Computed values

Q: What does r2SCAN+rVV10 give for glassy In2O3-ZnO (37.9 mol% In2O3, balance ZnO) (remark: a learned potential made the glass; this method failed its lab check; its conductivities tend to be low)?
A: The Allen–Feldman κ at 100 K is 0.460 W/(m K), the Allen–Feldman κ at 150 K is 0.595 W/(m K), the Allen–Feldman κ at 200 K is 0.686 W/(m K), the Allen–Feldman κ at 250 K is 0.747 W/(m K), the Allen–Feldman κ at 400 K is 0.837 W/(m K) and the Allen–Feldman κ at 500 K is 0.863 W/(m K).

Task: estimate the r2SCAN+U+rVV10 result for C2H7K2NO13V2 [P-1].
Answer: average volume per atom 11 Å3/atom
In the lab, it shows a volume of 11.30 Å³/atom (303 K, diffraction).

Task: estimate the optB86b-vdW result for Nb4N5 [I4/m].
Answer: mean density of states in a window of roughly ±0.4 eV centred on EF 0.249 states/eV per atom

Task: estimate the HSE06 hybrid DFT result for F_S in SnSr2S4 [Ama2] (4b site (0.25, 0.07, 0.81)).
Answer: transition level (+1/−1) above Ev 2.27 eV and transition level (+1/−1) below Ec 1.34 eV

Task: estimate the DD-RSH-CAM result for Li on Ca's site in Ca2Bi2Se5 [P-3m1].
Answer: acceptor level (0/−1) above Ev 0.01 eV and acceptor level (0/−1) below Ec 1.51 eV

Q: What does r2SCAN+rVV10 with HSE06 band edges give for B_Ge in inverse perovskite Sr3GeO [Pnma]?
A: The acceptor level (0/−1) above Ev is 0.33 eV and the acceptor level (0/−1) below Ec is 0.41 eV.

Task: estimate the r2SCAN + spin-orbit coupling result for conduction electrons in chalcopyrite BeGeN2.
Answer: absolute Seebeck coefficient S(T = 300 K) at doping level N = 1e+18 cm⁻³ -450 μV K⁻¹, absolute Seebeck coefficient S(T = 300 K) at doping level N = 1e+19 cm⁻³ -258 μV K⁻¹, absolute Seebeck coefficient S(T = 300 K) at doping level N = 1e+20 cm⁻³ -103 μV K⁻¹ and absolute Seebeck coefficient S(T = 300 K) at doping level N = 1e+21 cm⁻³ -29 μV K⁻¹

Q: What does r2SCANh give for Lu [P63/mmc]?
A: The magnetization M is 0.7 μB per atom.

Task: estimate the r2SCAN+rVV10 result for Pu2AgNa3Se6 [C2/m].
Answer: magnitude of the Pu spin magnetic moment with spin-orbit coupling 4.02 μ_B

Task: estimate the r2SCAN+rVV10 result for NpIn2SrCl8 [P2/m].
Answer: E_f -2.0 eV/atom

Q: What does r2SCAN meta-GGA give for ZnCu4Zr5 [P4/mmm]?
A: The g(EF) is 0.60 per eV per atom.

Task: estimate the r2SCAN+U result for ReCrLi4O6 [C2].
Answer: convex hull distance ΔE_hull 42 meV atom⁻¹, crystallographic density Dx 5.63 g/cm3 and ΔEf with SOC -2.180 eV/atom

Q: What does r2SCAN meta-GGA give for NbNaF5 [C2/c]?
A: The average volume per atom is 16 Å3/atom.

Task: estimate the PBEsol+DMFT at 600 K result for Ga3Cr4V2N3 [I4mm].
Answer: magnetic-ion contribution to the states at the poorer edge of the DMFT gap (0 if there is no gap or a wide band sets it) 0.00 %

Task: estimate the DFT (PBEsol) result for ordered FrBa0.5Sr0.5F3 [Fm-3m] (+1% (111) biaxial strain).
Answer: lowest ω_opt(Γ) (< 0 if imaginary) -70.35 1/cm

Q: What does r2SCAN meta-GGA give for In2Ca3P4 [Pnnm]?
A: The indium 5s occupation number per atom is 1.0, the DOS-weighted average of E − E_VBM over occupied In 5s states is -6.52 eV, the indium 5p occupation number per atom is 1.8, the phosphorus 3p occupation number per atom is 4.4 and the DOS-weighted average of E − E_VBM over occupied P 3p states is -2.13 eV.

Task: estimate the r2SCAN meta-GGA result for AuPt3Hf2 [P4mm].
Answer: bulk elastic modulus 200 GPa

Q: What does r2SCAN+rVV10 give for Sr2Ca3Bi4 [P21/c]?
A: The convex hull distance ΔE_hull is 0.0 meV atom⁻¹, the cohesion energy is 3.38 eV/atom, the crystallographic density Dx is 6.22 g/cm3 and the ΔEf with SOC is -1.057 eV/atom.

Q: What does r2SCAN meta-GGA give for Ti2AgZn3 [P4/mmm]?
A: The N_3d(EF) of Ti in states/(eV·Ti atom) is 0.89, the N_4d(EF) of Ag in states/(eV·Ag atom) is 0.034 and the N_3d(EF) of Zn in states/(eV·Zn atom) is 0.013.

Task: estimate the r2SCAN meta-GGA result for AuCa2N [Cmcm].
Answer: unscreened Drude plasma frequency ħω_p 1.84 eV, minimum unscreened plasma energy over polarizations 0.27 eV, lowest plasmon excitation energy 1.01 eV, transparency window width above the plasmon energy 0.00 eV, fraction of incident sunlight absorbed by an opaque specimen 58 % and T_lum (film thickness 10 nm) 32 %

Q: What does r2SCAN meta-GGA give for CrVTiC [P4/nmm]?
A: The average volume per atom is 12 Å3/atom.

Task: estimate the r2SCAN+rVV10 result for SnIn2SbTe4 [P2/m].
Answer: antimony 5s occupation number per atom 1.9, EF-referenced center of mass of the occupied Sb 5s partial DOS -9.13 eV, antimony 5p occupation number per atom 2.8, EF-referenced center of mass of the occupied Sb 5p partial DOS -3.74 eV, tellurium 5s occupation number per atom 1.8 and EF-referenced center of mass of the occupied Te 5s partial DOS -11.57 eV

Task: estimate the r2SCAN+rVV10 result for Cs3Nd2BiSe6 [C2/m].
Answer: dNN(Bi–Se) 2.97 Å, dNN(Nd–Se) 2.98 Å and dNN(Cs–Se) 3.58 Å

Task: estimate the r2SCAN meta-GGA result for CuNiS4 [C2/c].
Answer: Curie temperature (Tc) 86 K, magnetic transition temperature from mean-field theory (MFT) 108 K, Curie-Weiss temperature θCW 108 K and spin-wave bandwidth 93 meV

Q: What does r2SCAN+rVV10 give for ordered Mg0.5Cd0.5SnAs2 [I-4] (at T = 600 K)?
A: The cubic-to-harmonic force ratio in percent at classical thermal displacements is 26, the four-phonon scattering as a percentage of all scattering of heat-carrying phonons is 24 and the percentage of κ_lat carried by phonon coherences is 3.

Q: What does r2SCAN meta-GGA give for CdP4 [P21/c]?
A: The centroid of the Cd-projected phonon DOS is 76 1/cm and the centroid of the P-projected phonon DOS is 297 1/cm.

Task: estimate the DFT-LDA result for IrS2 [P4_2/mnm].
Answer: mean density of states in a window of roughly ±0.2 eV centred on EF 0.924 states/eV per atom

Q: What does r2SCAN meta-GGA give for ordered In0.2Ga0.8 [Fmmm]?
A: The imaginary part of the interband dielectric function at 3 eV is 4.9 and the imaginary part of the interband dielectric function at 5 eV is 1.0.

Task: estimate the HISS result for Sc2SnSb [R-3m].
Answer: bulk elastic modulus 68 GPa

Q: What does r2SCAN+rVV10 give for C11H24BrNO2 [P-1]?
A: The ratio of bulk modulus to shear modulus is 2.38, the speed of sound (longitudinal) is 3.59 km/s, the transverse speed of sound is 1.86 km/s, the average acoustic velocity is 2.08 km/s, the Debye characteristic temperature is 304 K and the minimum lattice contribution to the thermal conductivity is 0.98 W/(m K).

Task: estimate the r2SCAN+D3(BJ)-ATM result for S_O in TlKO2 [R-3m] (1/26 substitution).
Answer: ΔE_sub 1.6 eV

Q: What does r2SCAN+rVV10 give for ZnGdKTe3 [Cmcm]?
A: The hole effective mass along the a axis is 0.20 mₑ, the hole mass along the b-axis is 1.8 mₑ and the mh* (∥ c) is 2.4 mₑ.